Simulation summary

PBEsol run on HP-bismuth oxide (space group P31c, trigonal), +1.6% equibiaxial strain in (0001) finished: volume per atom = 15.9 Å3/atom; vs experiment: unstrained Bi2O3 (P-421c): volume 16.88 Å³/atom (diffraction)
PBEsol run on YMn2Si (space group R3m) finished: volume per atom = 16.2 Å3/atom
PET-OMAD-S (machine-learned potential) run on chalcopyrite silver indium sulfide (space group I4̄2d, tetragonal) finished: volume per atom = 23.9 Å3/atom; vs experiment: volume 24.16 Å³/atom (diffraction)
LDA+U run on PtIr₃Nd₂ (space group R3̄m, rhombohedral) finished: volume per atom = 18.0 Å3/atom